First-principles data

Rb₂AgNbS₄ (rubidium silver niobium sulfide) (Fddd, no. 70), negative charge carriers (e⁻) by r²SCAN+SOC => Seebeck coefficient at 600 K (doping 1e+18 per cm³) -765 μV/K, Seebeck coefficient at 600 K (doping 1e+19 per cm³) -566 μV/K, Seebeck coefficient at 600 K (doping 1e+20 per cm³) -368 μV/K, Seebeck coefficient at 600 K (doping 1e+21 per cm³) -168 μV/K
Ag2CuSbS4 (I-42m), electrons by r²SCAN+SOC (remark: The undoped crystal's own electrons and holes change the coefficient by 10 μV/K or more up to 10¹⁸ per cm³ at 300 K, up to 10¹⁹ at 600 K and up to 10²⁰ at 900 K, and the second set's often at heavier doping and lower temperature too. Those values hang on the gap, and on giving electrons and holes the same relaxation time. r2SCAN usually makes a gap too narrow. HSE06 gives these bands a gap of 0.68 eV) => highest power factor over relaxation time (300 K) 4.5 ×10¹⁰ W/(m K² s), highest power factor over relaxation time (600 K) 14 ×10¹⁰ W/(m K² s), highest power factor over relaxation time (900 K) 26 ×10¹⁰ W/(m K² s)
In5Br3Cl2 (C2/m) by r²SCAN+rVV10 => energy above hull 56 meV/atom, cohesive energy 2.82 eV/atom, density 5.07 g/cm³
Y3Co2Ge3 (Cmcm), (001) surface, ending in Y over Co and, on the other side, ending in YGe over Y by r2SCAN meta-GGA => mean surface energy 1.24 J/m², mean tensile surface stress averaged over directions 1.2 N/m
intermetallic LaCoIn₅ (P4/mmm, no. 123) by r2SCAN meta-GGA => vibrational free energy (50 K) 19 meV/atom, vibrational free energy (100 K) 13 meV/atom, vibrational free energy (200 K) -14 meV/atom, vibrational free energy (298 K) -54 meV/atom, vibrational free energy (600 K) -218 meV/atom, vibrational free energy (1000 K) -496 meV/atom
61.4HfO₂-20.5Al₂O₃-18.1TiO₂ glass (mol%) by r²SCAN+rVV10 (remark: a learned potential made the glass) => density 7.01 g/cm³
Ca₂AuP₂ (calcium gold phosphide) (C2/m, no. 12) by r2SCAN meta-GGA => energy of formation -1.04 eV per atom
intermetallic NbZn (P4/mmm, no. 123) by r2SCAN meta-GGA => mean Bader basin volume (Nb) 16.1 Å³, mean Bader basin volume (Zn) 15.6 Å³
TiBeSi (titanium beryllium silicide) (P6̄m2, no. 187) by r2SCAN meta-GGA => resistivity at 300 K of a square wire 8 nm wide in r2SCAN 31.5 μΩ cm
ZnIn₂Se₂S₂ (P1, no. 1), calculated at 600 K by r²SCAN+rVV10 => cubic forces at classical thermal displacements percent of harmonic 27, four phonon percent of heat carrying phonons scattering 17, tunnelling percent of conductivity 3
NaNi(SO4)2 (P-3) by r²SCAN+U => net moment 0.00 μB per atom
MoN (P63/mmc), neutral Mo vacancy (site 1 of 2), 32-atom cell by DFT-LDA => density of states within about 0.4 eV of the Fermi level 0.380 states/eV per atom
AlNbO₄ (aluminum niobium oxide) (I4̄m2, no. 119) by MACE-MPA-0+D3(BJ) (machine-learned potential) => lowest optical phonon at the zone centre (negative if imaginary) 161.9 cm⁻¹
RbAgHCl₃ (C2/m, no. 12) by r²SCAN+rVV10 => field gradient Vzz (H) 2.03 ×10²¹ V/m², field gradient's asymmetry (H) 0.04, quadrupole coupling size (H) 0.141 MHz, highest NQR line (H) 0.107 MHz
intermetallic Cr₂MnAl (P4mm, no. 99) by r2SCAN meta-GGA => volume 13.4 Å³ per atom
Rb₂KPu₂O₇ (rubidium potassium plutonium oxide) (I4/mmm, no. 139) by r2SCAN meta-GGA => states at Fermi level with spin-orbit coupling 0.25 per eV per atom
Tl₃Cd₂SnF₉ (thallium cadmium tin fluoride) (P3̄m1, no. 164) by HSE06 hybrid DFT => calculated band gap 3.18 eV
SrCd₂As₂ (strontium cadmium arsenide) (P3̄m1, no. 164), calculated at 300 K by r²SCAN+rVV10 => cubic forces at classical thermal displacements percent of harmonic 22, four phonon percent of heat carrying phonons scattering 8, tunnelling percent of conductivity 3
YVO₄ (yttrium vanadium oxide) (I4₁/amd, no. 141), calculated at 300 K by r2SCAN meta-GGA => lattice thermal conductivity (a) 8.1 W/(m K), lattice thermal conductivity (b) 8.1 W/(m K), lattice thermal conductivity (c) 12 W/(m K) [expt.: thermal conductivity 8.9 W/(m K) (in the basal plane, 295 K, quasi-one-dimensional flash method), thermal conductivity 9.5 W/(m K) (single crystal, along c, undoped, approximate literature average)]
LiCu₂FeAl₂O₆ (R3̄m, no. 166) by r²SCAN+U => density 4.84 g/cm³, energy above competing phases 32 meV/atom
Nb₂MoSiGe₅ (C2, no. 5) by HSE06 hybrid DFT => volume 15.3 Å³ per atom
K₃Na₃CuBr₈ (potassium sodium copper bromide) (C2/m, no. 12) by r²SCAN+rVV10 => mean electron mass 7.40 electron masses
gamma-TiAl by vdW-DF-cx => elastic constant C33 176 GPa, elastic constant C44 118 GPa, elastic constant C66 40.8 GPa
C3H7BaN3O3S3 (P21/c) by r²SCAN+rVV10 shifted to the HSE06 gap => refractive index at 589 nm (along b) 1.91, refractive index at 589 nm (at 35° from c) 2.01, refractive index at 589 nm (at 32° from a) 2.12
KCu₄Se₃ (potassium copper selenide) (P4/mmm, no. 123) by r2SCAN meta-GGA => net moment 0.00 μB per atom
SrSnS3 (Pnma), N on S's site, site 4c at 0.47 0.25 0.1, in the growth that favours it most by r²SCAN with HSE06 band edges => formation energy with Fermi level at valence band top (charge +1) 2.60 eV, formation energy with Fermi level at valence band top (charge 0) 3.26 eV, formation energy with Fermi level at valence band top (charge -1) 3.96 eV
CaMo₂Si₂C (P4/mmm, no. 123) by r2SCAN meta-GGA => nearest neighbours (Mo–C) 2.09 Å, nearest neighbours (Si–Si) 2.40 Å, nearest neighbours (Ca–C) 2.71 Å
Sc₃VO₄Br₄ (Fmm2, no. 42), at 1.5 gigapascals by HSE06+D3(BJ) => net moment 0.17 μB per atom
CaYAgSe2S (Cmcm) by r2SCAN meta-GGA => electron density of states mass 0.82 m_e, effective density of conduction states at 300 K 1.9e+19 per cm³, distance to the next conduction band 0.15 eV, hole mass 0.86 m_e, hole density of states mass 0.84 m_e, effective density of valence states at 300 K 1.9e+19 per cm³
Ra₂CaTe₃ (radium calcium telluride) (P3̄m1, no. 164) by r²SCAN+rVV10 => energy above hull 39 meV/atom, cohesive energy 4.11 eV/atom, density 5.83 g/cm³, formation energy with spin-orbit coupling -1.927 eV/atom
CsRb₂LaBr₆ (cesium rubidium lanthanum bromide) (P2₁/c, no. 14) by HSE06 hybrid DFT => calculated band gap 5.71 eV
intermetallic Sr₂Zn₁₅Ga₂ (R3̄m, no. 166) by r2SCAN meta-GGA => interband ε2 (0.5 eV) 114, interband ε2 (0.75 eV) 79, interband ε2 (1 eV) 64, interband ε2 (1.25 eV) 51, interband ε2 (1.5 eV) 45, interband ε2 (2 eV) 38